beta-NaFeO2-type lithium gallium disulfide was studied in r²SCAN, where its highest phonon frequency equals 443 cm-1, its highest longitudinal phonon frequency at gamma equals 443 cm-1, its mean phonon frequency equals 256 cm-1, its Debye temperature of the mean phonon frequency equals 491 K, its widest phonon gap equals 52 cm-1 and its zero point energy equals 47.6 meV/atom.

Within r²SCAN, Ca5Mg2Zn2Ga (P4/mbm) is found to have a width of hyperbolic range of 0.00 eV and a mean interband ε2 from 800 to 2500 nm of 31.

Within r²SCAN, the interface between α-FeSi2 and Si(001), with segregated Mg is found to have an interface energy of 1.03 J/m².

Tl3TiCl6 (P2_1/c) was studied in r²SCAN+U+rVV10, where its other spins edge below the valence band top equals 1.14 eV and its other spins edge above the conduction band bottom equals 0.53 eV.

Within r²SCAN+rVV10, the (010) surface of GaAlSe3 (Cc) (ending in AlSe2 over Ga2Se2, from the bulk band edges) is found to have a surface ionization energy of 5.7 eV.

Within HSE, PdCrO4 (Cmmm) (magnetic configuration: parallel) is found to have a net magnetic moment of 0.3 μB/atom.

Within r²SCAN, Sr2Ag3 (Cmcm) is found to have a resistivity times mean free path along worst axis of 27.1 ×10⁻¹⁶ Ω m².

When unstrained Al4C3 (R-3m) is measured, the volume is 11.42 Å³/atom (diffraction). Within r²SCAN, rhombohedral Al4C3 (R-3m) (-1.5% uniaxial strain along [1-100]) is found to have a volume of 11 Å³/atom.

Within HSE06+SOC, free holes in ThRh2 (P6_3/mmc) is found to have a highest power factor over relaxation time (300 K) of 2.7 ×10¹⁰ W/(m K² s), a highest power factor over relaxation time (600 K) of 6.5 ×10¹⁰ W/(m K² s) and a highest power factor over relaxation time (900 K) of 8.9 ×10¹⁰ W/(m K² s).

Within r²SCAN+rVV10 shifted to the HSE06 gap, PrPdI (P-3m1) is found to have a refractive index at 589 nm (across c) of 2.60 and a refractive index at 589 nm (along c) of 2.52.

Y2ZnAs (Amm2) was studied in r²SCAN, where its shear modulus equals 51.7 GPa, its Young's modulus equals 127 GPa, its Poisson ratio equals 0.23, its density equals 5.80 g/cm³, its hydrostatic bulk modulus equals 78.5 GPa and its universal anisotropy index equals 0.54.

Tl5VO5 (P1) was studied in HSE, where its calculated band gap equals 2.0 eV.

RbMg4P2As (P4/mmm) was studied in GGA-PBEsol, where its lowest optical phonon at the zone centre (negative if imaginary) equals 33.47 cm⁻¹, its mean electronic relative permittivity equals 7.002 and its long-wavelength refractive index (mean over directions) equals 2.646.

amorphous 67.1SiO2-9.2Al2O3-17.3TiO2-6.4B2O3 (mol%) was studied in r²SCAN+rVV10 (remark: a learned potential made the glass; the cells have voids), where its harmonic heat capacity (100 K) equals 0.268 J/(g K), its harmonic heat capacity (150 K) equals 0.418 J/(g K), its harmonic heat capacity (200 K) equals 0.545 J/(g K), its harmonic heat capacity (250 K) equals 0.651 J/(g K), its harmonic heat capacity (300 K) equals 0.739 J/(g K) and its harmonic heat capacity (400 K) equals 0.872 J/(g K).

Within r²SCAN, NbVPd4 (C2/m) is found to have an elastic constant (C46) of -27.8 GPa.

Y5BiSb4 (I4/m) was studied in r²SCAN, where its net magnetic moment equals 0.0 μB/atom.

Pd2Cu2InSn (I4mm) (+1.6% biaxial strain in the (110) plane, other dimensions held) was studied in r²SCAN+rVV10, where its density of states within about 0.2 eV of the Fermi level equals 0.378 states/eV per atom, its energy relative to the unstrained cell equals 7.185 meV/atom and its mean in-plane stress, positive in tension equals 4.202 GPa.

Within r²SCAN+rVV10 shifted to the HSE06 gap, NaTl2USe4 (P2/m) is found to have a refractive index at 589 nm (at 30° from a) of 3.08, a refractive index at 589 nm (along b) of 3.38 and a refractive index at 589 nm (at 13° from c) of 3.63.

Sr5SnS6 (C2/m) was studied in r²SCAN and r²SCAN+rVV10, where its highest polar longitudinal frequency equals 288 cm-1.

NaGeNbO5 (Cc) was studied in r²SCAN+rVV10, where its change of the mean refractive index with pressure equals 6.65 10⁻³ per GPa, its largest stress-optic coefficient equals 13.54 per TPa, its largest acousto-optic figure of merit for longitudinal sound equals 26.38 10⁻¹⁵ s³/kg and its largest Brillouin figure n⁷p²/ρv equals 697 10⁻⁹ m² s/kg.

Within r²SCAN, La3Ge4Si2 (C2/m) (remark: elastically unstable) is found to have an elastic constant (C44) of 21.8 GPa, an elastic constant (C55) of 23.2 GPa, an elastic constant (C66) of 14.5 GPa, an elastic constant (C15) of -10.1 GPa, an elastic constant (C25) of -10.1 GPa and an elastic constant (C35) of 12.5 GPa.

Within GGA-PBEsol, Na2IrO4 (C2/m) is found to have a density of states within about 0.2 eV of the Fermi level of 0.577 states/eV per atom, a spin polarisation near the Fermi level of 73.89 % and a largest spin moment on one atom of 0.474 μB.

strontium disulfide (Immm) was studied in DFT-LDA, where its formation energy equals -1.5 eV/atom.

In the lab, Ga2O3 (C2/m) shows a shear modulus of 88 GPa (β, 298 K, Voigt average of measured single-crystal stiffnesses) and a Young's modulus of 209.3 GPa (single crystal, resonant ultrasound spectroscopy). β-gallia was studied in r²SCAN+rVV10, where its shear modulus equals 80 GPa and its Young's modulus equals 210 GPa.